Computed values

r2SCAN predicts that tetragonal Ra3AlO5 [I4/mcm] has a maximum ρλ over the transport axes of 90.7 ×10⁻¹⁶ Ω m² and a charge-current spin polarization P_j of -100 %. PBE gives monoclinic SrSeO4 [P21/c] a lattice constant a of 6.971 angstrom, a lattice parameter b of 7.482 angstrom, a c-axis lattice parameter of 8.771 angstrom and a β angle of 126.56 deg. Experiment gives it b = 7.34 Å (single crystal, single-crystal X-ray diffraction, on the paper's own axes). rigid-ion Morse (force field) predicts that rhombohedral MnAl2TiO6 [R3] (+1% isotropic strain within the (0001) plane) (remark: not the ground state) has an E(ε) − E(0) of 2.683 meV atom⁻¹ and an average of the two in-plane principal stresses (tension taken as positive) of 4.374 GPa. HSE06 predicts that trigonal HfCrSi2C4 [P3m1] has a net magnetization of 0.25 μB per atom. r2SCAN predicts that orthorhombic Mg2VIr3 [Cmmm] has a DOS(E_F) of 0.23 per eV per atom. r2SCAN+rVV10 predicts that triclinic AgHg2NpO6 [P-1] has an energy above the convex hull of 59 meV atom⁻¹, a cohesive energy of 4.02 eV/atom, a density of 9.43 g/cm3 and an E_form (SOC) of -1.384 eV/atom. r2SCAN predicts that CaPtSn3 [I4mm] has a calculated E_gap with SO coupling of 0.00 eV. r2SCAN gives tetragonal HfTa2Ga4 [I4/mmm] (remark: metallic, and in good metals electrons carry most of the heat) a Pugh's ductility index (B/G) of 1.77, a longitudinal sound velocity v_L of 4.84 km s⁻¹, a shear wave velocity of 2.75 km s⁻¹, a Debye velocity of 3.05 km s⁻¹, a θ_Debye of 355 K and a κ_ph,min of 0.88 W/m·K. r2SCAN gives rhombohedral HoGa3 [R-3m] an interband ε_2 at 0.5 eV of 113, an interband ε_2 at 0.75 eV of 83, an interband ε_2 at 1 eV of 54, an interband ε_2 at 1.25 eV of 54, an interband ε_2 at 1.5 eV of 49 and an interband ε_2 at 2 eV of 34. LDA predicts that monoclinic Cs3KAg2As2 [Pm] has an electron band mass of 0.27 m0. r2SCAN gives oxygen-site nitrogen in wurtzite ZnO a metastable (+/0) thermodynamic transition level above the valence band edge of -0.10 eV. r2SCAN with HSE06 band edges gives oxygen-site fluorine in β-Mg2V2O7 (Wyckoff 2i, x = 0.13, y = 0.46, z = 0.79, growth conditions giving the defect its lowest formation energy) a ΔH_f (E_F = E_VBM + E_g/2) of -0.28 eV. HSE06 gives tetragonal MgY2SnN4 [I-42m] a ΔE_f of -0.88 eV/atom. r2SCAN predicts that hexagonal CaLaPd4Al2 [P-6m2] has a bulk modulus of 74 GPa. r2SCAN with HSE06 band edges predicts that V vacancy in wolframite-type InVO4 [P2/c] (remark: further charges may be stable) has a (3+/2+) thermodynamic transition level above the valence band edge of 0.57 eV, a (3+/2+) thermodynamic transition level below the conduction band edge of 2.46 eV, a (2+/+) thermodynamic transition level above the valence band edge of 1.16 eV, a (2+/+) thermodynamic transition level below the conduction band edge of 1.88 eV, a (+/0) thermodynamic transition level above the valence band edge of 1.16 eV and a (+/0) thermodynamic transition level below the conduction band edge of 1.87 eV. r2SCAN shifted to the HSE06 gap gives orthorhombic AgNO3 [P21212] an E_onset (direct absorption, α = 1/μm) of 3.91 eV, a calculated offset of the absorption onset above the band gap of 0.05 eV, an E_onset (direct absorption, α = 10/μm) of 4.09 eV, a direct absorption coefficient at 589 nm of 0.00 per μm and a maximum theoretical PV efficiency for a 0.5-micrometer-thick absorber (direct absorption only) of 0.1 %. r2SCAN predicts that tetragonal Co6RhPt [P4/mmm] has a density of states at the Fermi level with spin-orbit coupling of 0.66 per eV per atom and a cohesive energy with SOC of 4.81 eV/atom. r2SCAN gives orthorhombic Y2CoRh [Amm2] an Y 4d projected DOS at the Fermi level (states/eV per Y atom) of 0.32, a Co 3d projected DOS at the Fermi level (states/eV per Co atom) of 0.24 and a Rh 4d projected DOS at the Fermi level (states/eV per Rh atom) of 0.15. r2SCAN gives TiMo2Mn [F-43m] a wavenumber of the lowest-lying optical phonon at the Brillouin zone centre (negative if imaginary) of 223.4 cm-1. r2SCAN+SOC gives tetragonal CsPbBrCl2 [P4/mbm] an energy separation of the spin-split valence bands of 0.00 meV, a valence-band spin-splitting constant of 0.00 eV Å, a spin splitting Δ_CB of 0.00 meV and a conduction-band spin-splitting constant α of 0.00 eV Å. r2SCAN+SOC predicts that holes in Li2ZnGeO4 [Pmn21] has a S at carrier concentration 1e+18 cm⁻³ and T = 300 K of 760 uV/K, a S at carrier concentration 1e+19 cm⁻³ and T = 300 K of 562 uV/K, a S at carrier concentration 1e+20 cm⁻³ and T = 300 K of 366 uV/K and a S at carrier concentration 1e+21 cm⁻³ and T = 300 K of 184 uV/K. r2SCAN+U+rVV10 predicts that monoclinic InVCl4 [C2/c] has a calculated E_gap of 0.78 eV. r2SCAN+U predicts that Y2CoAlO6 [P21/c] has a density of 5.85 g/cm3. r2SCAN with HSE06 band edges predicts that a zinc-on-sulfur antisite in orthorhombic Dy2ZnS4 [Pnma] (8d site (0.17, 0.52, 0.25), growth conditions most favorable to the defect) (remark: further charges may be stable) has a ΔH_f (E_F = E_VBM + E_g/2) of 1.77 eV.